Calculated properties

monoclinic CsAcSnSe3 (space group No. 11) was studied in r²SCAN+rVV10, where its 5p-projected electron count per Cs site in the occupied bands equals 6.0, its band center ε_5p − E_VBM of occupied Cs states equals -8.41 eV, its 6d-projected electron count per Ac site in the occupied bands equals 1.8, its 5f-projected electron count per Ac site in the occupied bands equals 0.4, its band center ε_5f − E_VBM of occupied Ac states equals -2.09 eV and its 5s-projected electron count per Sn site in the occupied bands equals 1.7.
Within r²SCAN, monoclinic AgScSi2O6 (space group No. 15) is found to have a stiffness matrix element C11 of 189 GPa, a stiffness matrix element C12 of 98.1 GPa, a stiffness matrix element C13 of 62.1 GPa, a stiffness matrix element C22 of 193 GPa, a stiffness matrix element C23 of 89.5 GPa and a stiffness matrix element C33 of 258 GPa.
Within r²SCAN, monticellite (calcium magnesium orthosilicate) (space group No. 62) (at 300 K) is found to have a κL,a of 5.1 W/mK, a phonon thermal conductivity along b of 7.7 W/mK and a LTC along the c-axis of 7.7 W/mK. In experiments on CaMgSiO4 (Pnma), the thermal conductivity is 3.31 W/(m K) (polycrystal, 98.3% dense, 308 K, steady state on a machined disk) and the thermal conductivity is 3.19 W/(m K) (monticellite, 298 K).
MnP-type tungsten monophosphide was studied in the Boltzmann equation for a metal (on r²SCAN's electron-phonon coupling, with PBEsol's spin-orbit correction), where its r2SCAN electron mean free path at 300 K, including any spin-orbit correction equals 4.3 nm, its ρph(300 K) from r2SCAN with any SOC correction equals 43.93 μΩ-cm, its r2SCAN square-wire resistivity ρ (w = 8 nm, T = 300 K, any SOC correction included) equals 45.9 μΩ-cm, its electron momentum relaxation time at 300 K (Drude model) equals 8.9 fs, its maximum-to-minimum directional resistivity ratio from r2SCAN with any spin-orbit coupling correction equals 2.46 and its electrical resistivity due to phonon scattering at 300 K in the direction of highest conductivity (r²SCAN plus any spin-orbit coupling correction) equals 32.74 μΩ-cm.